| formula | space group | system | method | remark | result | measured |
|---|---|---|---|---|---|---|
| Fe14O15 | P-1 | at 300 K | r2SCAN+U | - | heat-carrier mean free path (median) 41 nm; v_median of heat-carrying phonons 3.2 km s⁻¹; thermal-conductivity-weighted median phonon lifetime 10 ps | - |
| orthorhombic TiWN2 | Imm2 | - | r2SCAN | - | modulus of elasticity in shear 262 GPa; Young's modulus E 631 GPa | - |
| tetragonal Zr3Pd4Bi2Sb2 | I-42m | - | r2SCAN | - | bulk modulus B 105 GPa | - |
| tetragonal CoNiTe2O2 | P4mm | - | LDA+U | doubtful: it includes the strain energy of another functional's geometry | mixing enthalpy with respect to P4/nmm NiTeO and P4/nmm CoTeO -5.631 meV atom⁻¹ | - |
| monoclinic Al2GeSiTe6 | Cc | - | r2SCAN+rVV10 | - | formation enthalpy -0.23 eV per atom | - |
| tetragonal Nb5Si3 | I4/mcm | - | PBE | - | unit-cell edge length a 6.601 Å; cell length c 11.922 Å | a = 6.57 Å (α, tetragonal) |
| tetragonal ScBiTe | P4/nmm | - | PBEsol | - | c44 21.05 GPa; Poisson's ratio (Voigt–Reuss–Hill average) 0.303; polycrystalline P-wave velocity 3.615 km s⁻¹; transverse acoustic velocity vT in polycrystalline form 1.922 km s⁻¹; Debye characteristic temperature from elastic data 214.8 K | - |
| hexagonal Y3Ir9Sn3Si2 | P-62m | - | r2SCAN | - | interband ε2 at 0.5 eV 85; interband ε2 at 0.75 eV 50; interband ε2 at 1 eV 34; interband ε2 at 1.25 eV 24; interband ε2 at 1.5 eV 21; interband ε2 at 2 eV 16 | - |
| MgSeO4 | Pnma | O vacancy, site 4c at 0.12 0.25 0.79 | DD-RSH-CAM | further charges may be stable | (+/0) donor level above the valence band 3.10 eV; donor ionization energy (+/0) 5.35 eV | - |
| montebrasite (LiAl(PO4)(OH)) | - | - | PBE+D3 | - | unit-cell edge length a 5.032 Å; b lattice parameter 5.216 Å; cell length c 7.044 Å; α 106.52 deg; β 109.16 deg; lattice angle γ 98.10 deg | a = 5.18, b = 7.15, c = 5.04 Å (triclinic montebrasite, structure determination from earlier work, on the paper's own axes) |
| cubic K2B6H6 | Fm-3m | electron transport | r2SCAN + SOC | - | thermopower at 900 K for a doping level of 1e+18 cm⁻³ -797 μV K⁻¹; thermopower at 900 K for a doping level of 1e+19 cm⁻³ -598 μV K⁻¹; thermopower at 900 K for a doping level of 1e+20 cm⁻³ -402 μV K⁻¹; thermopower at 900 K for a doping level of 1e+21 cm⁻³ -221 μV K⁻¹ | - |
| TiVO4 | C2/m | at 300 K | r2SCAN+U | - | third-order force as a percentage of the second-order force for classical thermal displacements 15; percent 4-phonon contribution to τ⁻¹ of heat-carrying phonons 7; percentage contribution of tunneling to thermal conductivity 6 | - |
| AgInSeS | I212121 | S vacancy | r2SCAN+rVV10 with HSE06 band edges | further charges may be stable | (2+/0) transition level above the valence band 0.28 eV; (2+/0) transition level below the conduction band 0.95 eV | - |
| monoclinic Ag2In2Te3S | C2 | (001) facet, terminated by a half-occupied layer of Te over Ag, from the bulk band edges | HSE06 | - | surface electron affinity 4.74 eV | - |
| monoclinic Y2MgHfO6 | P21/c | - | r2SCAN | - | Hf-site Vzz -7.66 ×10²¹ V/m²; asymmetry parameter of the electric field gradient at Hf 0.92; unsigned quadrupole coupling constant (QCC) of Hf 624 MHz; Hf NQR frequency ν_NQR (highest line) 122 MHz | - |
| CrNi3 | Pmmn | - | PBEsol | - | computed band gap 0.00 eV | - |
| monoclinic Ce2BrCl5 | Pm | - | r2SCAN+U | - | Br-site Vzz -7.19 ×10²¹ V/m²; asymmetry parameter of the electric field gradient at Br 0.78; unsigned quadrupole coupling constant (QCC) of Br 53.7 MHz; Br NQR frequency ν_NQR (highest line) 29.4 MHz | - |
| LaPtAlN | P4/nmm | - | r2SCAN | - | aluminum 3p occupation number per atom 1.8; occupied Al 3p band center relative to the Fermi level -3.81 eV; nitrogen 2p occupation number per atom 4.1; occupied N 2p band center relative to the Fermi level -3.27 eV | - |
| LiAgAl2Te4 | I-4 | - | PET-OMAD-S (machine-learned potential) | - | volume 29.6 Å³/atom | - |
| triclinic MgIn2SeS2Te | P1 | - | PBEsol | doubtful | average electronic part of the relative permittivity 6.926; static refractive index n(0) averaged over directions 2.632 | - |
| YMnAl2 | Cmcm | - | r2SCAN | - | real part of the dielectric function at 633 nm -1.4; Im(ε) at 633 nm 23 | - |
| cubic UPt4Cd | F-43m | - | PET-OMat-S (machine-learned potential) | not the ground state | polycrystalline P-wave velocity 3.984 km s⁻¹; transverse acoustic velocity vT in polycrystalline form 2.134 km s⁻¹; Debye characteristic temperature from elastic data 269.1 K | - |
| triclinic LaYO4 | P1 | biaxially strained by +4.5% in the (010) plane | PBEsol | without LO-TO splitting | highest-frequency Γ mode without LO–TO splitting 857 1/cm | - |
| monoclinic CoMnO3(OH) | Pm | - | HSE06 | - | computed min. direct gap 2.65 eV | - |
| Ba2V3O9 | P21 | -1% biaxial strain in the (001) plane | HSE06 | - | maximum site-projected spin moment 0.780 Bohr magnetons; strain energy per atom 1.087 meV atom⁻¹; mean in-plane stress (negative in compression) -1.172 GPa | - |
| monoclinic MnPSe3 | C2/m | absolute temperature 600 K | r2SCAN+rVV10 | - | median heat-carrier speed in the least thermally conductive direction 1.6 km s⁻¹; median heat-carrier lifetime in the least thermally conductive direction 25 ps | - |
| trigonal KPbInCl6 | P-31c | - | r2SCAN+rVV10 | - | formation enthalpy -1.64 eV per atom | - |
| hexagonal Ti2AuC | P63/mmc | - | PBEsol | - | lowest optical-branch frequency at the BZ center (negative for an imaginary mode) 49.02 1/cm; 300 K lattice-scattering resistivity in the basal plane 47.64 micro-ohm cm; phonon resistivity ρph parallel to c at T = 300 K 47.12 micro-ohm cm; EPC constant λ 0.610; electronic mean free path ℓ at 300 K 3.115 nm | - |
| Li2ZrTeO6 | R3 | - | r2SCAN | - | hydrostatic pressure coefficient of the energy gap 34.3 meV/GPa; computed band gap volume deformation potential -4.58 eV; computed slope of the minimum direct gap vs. ln(V/V0) -6.07 eV; K 134 GPa | - |
| monoclinic Cs2UO2Cl4 | C2/m | - | HSE06+BSE | doubtful | binding energy of the lowest Q = 0 exciton 2.771 eV; E_opt (first bright exciton) 2.796 eV | - |
| trigonal RbMnSbI6 | P312 | - | r2SCAN+U+rVV10 | - | energy above the hull (EAH) 48 meV atom⁻¹; D_calc 4.32 g cm⁻³; DFT+SOC formation energy -0.779 eV per atom | - |
| orthorhombic FeCo14Zn | Amm2 | - | r2SCAN | - | Fe-site Vzz 2.45 ×10²¹ V/m²; asymmetry parameter of the electric field gradient at Fe 0.10; Zn-site Vzz 0.64 ×10²¹ V/m²; asymmetry parameter of the electric field gradient at Zn 0.24; unsigned quadrupole coupling constant (QCC) of Zn 1.89 MHz; Zn NQR frequency ν_NQR (highest line) 0.560 MHz | - |